r2SCAN meta-GGA run on Sc4SiPSe2 [No. 10] finished: number of electrons in occupied 4p states per Se atom = 4.8, centroid of the occupied Se 4p PDOS (EF = 0) = -4.55 eV
r2SCAN meta-GGA run on AlB2-type YB2 [P6/mmm], dilute P solute (remark: it replaces B; with a chemical potential of -0.94 eV for the replaced atom) finished: solution energy E_sol (elemental solute reference) = -2.30 eV
r2SCAN meta-GGA run on ZrMn2Ga5 [I4/mmm] finished: reflectance at 450 nm = 54 %, reflectance at 550 nm = 57 %, reflectance at 633 nm = 57 %, reflectance at 650 nm = 57 %
r2SCAN meta-GGA run on Y2Pt4Zn5 [No. 69] finished: number of electrons in occupied 4d states per Y atom = 2.2, centroid of the occupied Y 4d PDOS (EF = 0) = -2.60 eV, number of electrons in occupied 5d states per Pt atom = 9.2, centroid of the occupied Pt 5d PDOS (EF = 0) = -3.27 eV, number of electrons in occupied 3d states per Zn atom = 10, centroid of the occupied Zn 3d PDOS (EF = 0) = -7.43 eV
r2SCAN+U run on WMoF6 [No. 148] finished: rate of change of the band gap with pressure = -17.1 meV/GPa, theoretical V(dE_g/dV) = 0.40 eV, theoretical direct-gap volume deformation potential aV = 0.31 eV, fractional change in magnetic moment per fractional change in volume = 0.00, incompressibility K = 23.6 GPa
r2SCAN meta-GGA run on ScZrGa4 [No. 71] finished: nearest-neighbour Ga–Ga distance = 2.44 Å, nearest-neighbour bond length d(Sc–Ga) = 2.95 Å, nearest-neighbour bond length d(Zr–Ga) = 2.95 Å
r2SCAN+U run on Ba3Fe2RhO9 [P63mc] finished: mean phonon frequency = 292 cm⁻¹, Debye temperature ΘD based on the mean phonon frequency ⟨ω⟩ = 561 K, largest phonon DOS gap = 56 cm⁻¹, ZPVE = 54.4 meV per atom, specific isochoric heat capacity cv at T = 298 K = 0.401 J/(g K)
r2SCAN meta-GGA run on LiMnOs3 [No. 2] finished: net magnetic moment μ = 0.00 μB/atom
r2SCAN+rVV10 run on C9H11NO5 [P21] finished: single-crystal elastic constant C11 = 23.6 GPa, single-crystal elastic constant C12 = 11.0 GPa, single-crystal elastic constant C13 = 11.7 GPa, single-crystal elastic constant C22 = 24.0 GPa, single-crystal elastic constant C23 = 11.5 GPa, single-crystal elastic constant C33 = 22.5 GPa
r2SCAN+U run on (Fe0.25Ti0.75)2O3 [No. 167], randomly mixed alloy finished: average Fe–O bond length = 2.15 Å, average Ti–O bond length = 2.04 Å
r2SCAN with HSE06 band edges run on crystalline MoYN2 on top of a-HfO2, interfacial oxygen 2 nm⁻² (remark: a learned potential made the glass; doubtful) finished: Schottky barrier to the valence band = 4.101 eV
r2SCAN meta-GGA run on Mg2Pt3Ga5 [No. 36] finished: g(EF) = 0.43 per eV per atom
r2SCAN+rVV10 with HSE06 band edges run on Pm-3m ScPt(110) on Pm-3m RbCaF3(100) (remark: this method failed a lab check: a barrier's change between two metals on one substrate) finished: Schottky barrier to the conduction band = 1.53 eV, Schottky barrier to the valence band = 7.19 eV
r2SCAN+rVV10 run on Ba3Bi2O [Cmcm] finished: imaginary part of the interband dielectric function at 0.5 eV = 9.9, imaginary part of the interband dielectric function at 0.75 eV = 3.9, imaginary part of the interband dielectric function at 1 eV = 2.9, imaginary part of the interband dielectric function at 1.25 eV = 2.3, imaginary part of the interband dielectric function at 1.5 eV = 2.2, imaginary part of the interband dielectric function at 2 eV = 2.3
HSE03 run on Ag2AlBSe4 [No. 82], (1 0 0) face, 11.5 Å thick film finished: theoretical energy band gap = 1.28 eV
DFT (PBEsol) run on Sr2NbN3 [No. 15], biaxially strained by +2% in the (001) plane, cell otherwise fixed (remark: doubtful) finished: CBM effective mass = 2.27 m₀
DFT (PBEsol) run on C38-type MnAlGe, uniaxial [100] strain of +1% finished: near-Fermi-level density of states (DOS, window half-width ≈ 0.2 eV) = 0.564 states/eV per atom, spin polarization around the Fermi energy = -46.77 %, maximum atom-resolved spin moment = 1.794 μB, strain-induced change in total energy = 0.448 meV per atom, longitudinal stress in uniaxial tension (+) or compression (−) = 1.096 GPa; vs observed: unstrained MnAlGe (Cu2Sb type, P4/nmm): ordered moment 1.7 μB (for Mn, M(I) site)
HSE06 hybrid DFT run on CuSe2O5 [No. 14] finished: largest sphere-integrated Cu moment magnitude = 0.77 μB; vs observed: CuSe2O5 (monoclinic, C2/c): ordered moment 0.52 μB (single crystal, for Cu, 6 K, single-crystal neutron diffraction)
SevenNet-l3i5 (machine-learned potential) run on LiAg2SO4F [P-42m] finished: highest Γ-point phonon frequency of the simulation cell = 987.2 cm⁻¹
r2SCAN meta-GGA run on AcHS [P63/mmc], at 300 K finished: lattice thermal conductivity κL of an individual 100 nm crystallite along the a axis = 5.8 W/m·K, κL ∥ b (within one 100 nm grain) = 5.8 W/m·K, lattice thermal conductivity along the c axis within a single 100 nm grain = 4.1 W/m·K
r2SCAN+rVV10 run on Nb2IrCo3 [No. 166] finished: average volume per atom = 13.2 Å^3/atom
DFT (PBEsol) run on TiPtAl [No. 194] finished: net magnetic moment μ = 0.00 μB/atom
r2SCAN meta-GGA run on Ba3Si4P6 [No. 11] finished: ΔE_hull = 0.0 meV per atom, cohesive energy of the solid = 4.29 eV atom⁻¹, theoretical density = 3.72 g cm⁻³
r2SCAN + SOC run on MoCoB [No. 62], hole-type charge carriers (remark: The undoped crystal's own electrons and holes change the coefficient by 10 μV/K or more up to 10²¹ per cm³ at 300 K, up to 10²¹ at 600 K and up to 10²¹ at 900 K, and the second set's often at heavier doping and lower temperature too. Those values hang on the overlap, and on giving electrons and holes the same relaxation time. r2SCAN can close a real gap. HSE06 gives these bands no gap) finished: peak thermoelectric power factor per relaxation time at 300 K = 2.7 ×10¹⁰ W/(m K² s), peak thermoelectric power factor per relaxation time at 600 K = 3.4 ×10¹⁰ W/(m K² s), peak thermoelectric power factor per relaxation time at 900 K = 2.1 ×10¹⁰ W/(m K² s)
r2SCAN+rVV10 run on Ho5Sb3 [P63/mcm], (10-10) surface, ending in Sb over Ho finished: isotropic surface stress f (tensile positive) = 1.4 N/m
DFT (PBEsol) run on tetragonal YNbO4, uniaxial [001] strain of +1.5% finished: theoretical minimum direct band gap = 4.058 eV; vs observed: unstrained YNbO4 (C2/c): optical gap 4.3 eV (luminescence excitation spectrum)
r2SCAN meta-GGA run on CsPa2F11 [Ibam] finished: formation enthalpy = -3.93 eV atom⁻¹
r2SCAN meta-GGA run on Ti5CO2N2 [No. 166] finished: G-modulus = 147 GPa, elastic modulus (E) = 368 GPa, Poisson's ratio ν = 0.26, theoretical density = 5.30 g cm⁻³, incompressibility K = 252 GPa, elastic anisotropy (universal index) = 0.18
r2SCAN+U run on NiPtTeO6 [P42nm] finished: rate of change of the band gap with pressure = 28.2 meV/GPa, theoretical V(dE_g/dV) = -5.99 eV, theoretical direct-gap volume deformation potential aV = -5.99 eV, fractional change in magnetic moment per fractional change in volume = 0.02, incompressibility K = 212 GPa
HSE06 hybrid DFT run on Zn4P6ON12 [No. 217], C_{O} finished: transition level ε(1+/0) measured from the VBM = 0.68 eV, transition level ε(1+/0) measured down from the CBM = 3.96 eV, transition level ε(0/1-) measured from the VBM = 1.63 eV, transition level ε(0/1-) measured down from the CBM = 3.01 eV, transition level ε(1-/2-) measured from the VBM = 2.74 eV, transition level ε(1-/2-) measured down from the CBM = 1.90 eV
r2SCAN-L run on Cu3AsS4 [No. 6] (remark: doubtful: it includes the strain energy of another functional's geometry) finished: formation enthalpy = -0.20 eV atom⁻¹; vs observed: Cu3AsS4 (enargite, Pmn21): formation enthalpy -179 kJ/mol, or -0.2319 eV/atom (298.15 K)
r2SCAN meta-GGA run on CaGa2O4 [P21/c] finished: electron Fröhlich parameter αe = 2.17, electron polaron stabilization energy = 122 meV, polaronic electron mass = 0.58 m₀, mean longitudinal optical phonon energy = 55 meV